Computed values

| compound | space group | system | expt. | theory | remark | result |
|---|---|---|---|---|---|---|
| Hf2Sc8Zr | P-1, #2 | - | - | HISS | - | density of electronic states g(E) within roughly 0.4 eV on either side of the Fermi level 1.023 states/eV per atom |
| monoclinic O4SiSr2 | - | (0 0 1) face, top layer Sr, then O, from the bulk band edges | - | HSE | - | CBM depth below vacuum -1.13 eV |
| Cu3Pd2Sc | C2/c, #15 | - | - | r²SCAN | - | per-atom electron population of the occupied Sc(3d) states 1.8; occupied Sc 3d band center relative to the Fermi level -2.79 eV; per-atom electron population of the occupied Pd(4d) states 9.4; occupied Pd 4d band center relative to the Fermi level -3.21 eV; per-atom electron population of the occupied Cu(3d) states 9.8; occupied Cu 3d band center relative to the Fermi level -2.83 eV |
| CuHfPd2 | I4/mmm, #139 | - | - | GGA-PBEsol | - | Θ_D (elastic) 325.4 K |
| Al7Ca6FO16 | I-42d, #122 | - | - | r²SCAN | - | cell volume per atom 14.2 Å³ per atom |
| CuLa2NiO6 | R-3, #148 | - | - | r2SCAN+U | - | average QTAIM atomic volume of La 17.1 Å3; average QTAIM atomic volume of Cu 7.5 Å3; average QTAIM atomic volume of Ni 6.9 Å3; average QTAIM atomic volume of O 11.0 Å3 |
| AlMo2Ru | Immm, #71 | - | - | r²SCAN | - | average QTAIM atomic volume of Mo 15.6 Å3; average QTAIM atomic volume of Ru 20.3 Å3; average QTAIM atomic volume of Al 6.6 Å3 |
| YNi4P2 | R-3m | - | - | r²SCAN | - | real part of the dielectric function at 633 nm -2.2; imaginary part of the dielectric function at 633 nm 12 |
| Ac2MgN4Si | P3121, #152 | - | - | HSE | - | calculated E_gap 3.07 eV |
| FePS | P21/c, #14 | sulfur-site selenium, in the growth regime where the defect forms most readily | - | r2SCAN with HSE06 band edges | further charges may be stable | defect formation energy E^f for a mid-gap Fermi level 0.51 eV |
| Ni5Ga3/InP (110) Schottky contact | - | - | - | r2SCAN with HSE06 band edges | this method failed its lab check | electron Schottky barrier 0.34 eV; hole Schottky barrier 0.99 eV |
| AgBa3BiO6 | R-3c, #167 | at T = 300 K | - | r²SCAN | - | lattice thermal conductivity κ_L 1.5 W/(m·K); isotope-pure lattice thermal conductivity (LTC) 1.5 W/(m·K); lattice thermal conductivity at a crystallite size of 100 nm 1.2 W/(m·K); phonon thermal diffusivity 0.70 mm²/s; heat capacity at constant volume (C_v) 2.09 MJ/(m³ K); heat-capacity-weighted relative anharmonic linewidth (% of phonon frequency) 5.9 |
| RbHoS2 (10-14)/SnS2 (0001) junction | - | - | - | r2SCAN+rVV10 | - | ideal work of separation 0.278 J m-2; shortest nearest-neighbour distance across the interface 3.30 Å; interface dipole Δ -0.524 eV |
| LaCo | R-3m | - | - | GGA-PBEsol | - | formation energy from the elements -0.08 eV atom⁻¹ |
| F3Sc | Pm-3m, #221 | - | volume = 16.15 Å³/atom (300 K, diffraction) | DFT-LDA | - | cell volume per atom 15.7 Å³ per atom |
| TiNb5 | C2/m | - | - | LDA (VWN) | - | density of electronic states g(E) within roughly 0.2 eV on either side of the Fermi level 1.582 states/eV per atom |
| AlH7Sr2 | C2/c, #15 | - | - | r²SCAN | - | EFG tensor eigenvalue V_zz for Al 0.83 ×10²¹ V/m²; electric field gradient asymmetry η at the aluminum nucleus 0.51; modulus of the aluminum nuclear quadrupole coupling e²Qq/h 2.94 MHz; highest NQR transition frequency for Al 0.844 MHz |
| BaBiO2Cl | Cmcm | - | - | r²SCAN | - | heat capacity per unit mass at constant volume and 298 K 0.267 J/g·K |
| hieratite (F6K2Si) | - | - | - | r²SCAN | - | average self-force constant of K 37 N/m; average self-force constant of Si 653 N/m; average self-force constant of F 177 N/m |
| I-42d CuBSe2(101) on Cmce P(010) | - | - | - | r2SCAN+rVV10 with HSE06 band edges | - | valence-band offset (CuBSe2 minus P) -0.20 eV; conduction-band offset (CuBSe2 minus P) 1.75 eV |
| orthorhombic ClNaO4 | - | - | formation enthalpy = -377.8 kJ/mol (orthorhombic, 298 K) | r²SCAN | - | formation energy from the elements -0.65 eV atom⁻¹ |
| TaNb3Cr3 | P6mm | - | - | r²SCAN | - | cell volume per atom 15.4 Å³ per atom |
| MgPd7Si2 | I4/mmm, #139 | - | - | r²SCAN | - | real part of the dielectric function at 633 nm -7.3; imaginary part of the dielectric function at 633 nm 22 |
| HfMoTaW | Pmmm, #47 | - | - | r²SCAN | - | formation energy from the elements 0.02 eV atom⁻¹ |